- Al₃PtY₄ (Pmm2): PBEsol volume 23.3 Å³/atom
- anatase (TiO₂), magnesium–yttrium defect pair (Mg_Ti–Y_Ti): r²SCAN (remark: the host may rearrange around Mg_Ti–Y_Ti(+1); a lower state of Mg_Ti–Y_Ti(+1) may be missing; the host may rearrange around Y_Ti(+1)) binding energy (positive if they attract) (Mg_Ti(0) + Y_Ti(+1) → Mg_Ti–Y_Ti(+1)) 0.92 eV
- YHf2NiCu2Al3 (Amm2): r²SCAN nearest neighbours (Cu–Al) 2.46 Å, nearest neighbours (Ni–Al) 2.48 Å, nearest neighbours (Hf–Ni) 2.64 Å, nearest neighbours (Y–Ni) 2.81 Å
- Cu3CoF8 (P1): r2SCAN+U and HSE06 (remark: signs depend on the cell's orientation) piezoelectric stress coefficient (e21) -0.40 C/m², piezoelectric stress coefficient (e22) -0.13 C/m², piezoelectric stress coefficient (e23) -0.07 C/m², piezoelectric stress coefficient (e24) 0.05 C/m², piezoelectric stress coefficient (e25) 0.01 C/m², piezoelectric stress coefficient (e26) 0.02 C/m²
- LaH₂ on top of ZnO(0001̄): r²SCAN interface energy -5.60 J/m²
- Y3RhO (Cmcm): r²SCAN states at the Fermi level 0.64 per eV per atom
- FePt6Zn5 (Immm): r²SCAN formation energy -0.57 eV/atom
- HgCuAgSiS₄ (I4̄), aluminum at the silicon position (Al_Si): DD-RSH-CAM transition level above valence band (0/-1) 0.90 eV, transition level below conduction band (0/-1) 1.00 eV
- ZrTiGe (P4/nmm): r²SCAN volume 18.2 Å³/atom
- Fe₂HgRbBr₈ (P1̄): r2SCAN+U+rVV10 electrons per atom (filled shells, Rb 4p) 6.0, band centre from the valence band top (filled shells, Rb 4p) -9.72 eV, electrons per atom (filled shells, Hg 5d) 10, band centre from the valence band top (filled shells, Hg 5d) -6.15 eV, electrons per atom (filled shells, Fe 3d) 6.1, band centre from the valence band top (filled shells, Fe 3d) -4.76 eV
- SrAg6Al6 (Immm): r²SCAN states at the Fermi level per eV per atom of its element (Sr 4d) 0.41, states at the Fermi level per eV per atom of its element (Ag 4d) 0.044, states at the Fermi level per eV per atom of its element (Al 3p) 0.24
- C6H14Cl2MnN2O4 (P21): r2SCAN+rVV10 volume 9.9 Å³/atom [experiment: volume = 10.40 Å³/atom (293 K, diffraction)]
- IrTa₈Ti₂ (C2/m): r²SCAN mean Bader basin volume (Ti) 11.0 Å³, mean Bader basin volume (Ta) 18.1 Å³, mean Bader basin volume (Ir) 23.9 Å³
- Ta2MnFe (P4/mmm): rVV10 (remark: doubtful: it includes the strain energy of another functional's geometry) formation energy -0.22 eV/atom
- NiCu (Cmmm): r²SCAN absorption of a small sphere in water (400 to 700 nm) 19 μm²/μm³, absorption of a small sphere in water (700 to 1350 nm) 4.3 μm²/μm³
- LaSeI (Pnma): MACE-MPA-0 (machine-learned potential) (remark: doubtful: the result may have an error that comes from the set-up or the analysis) volume 45.3 Å³/atom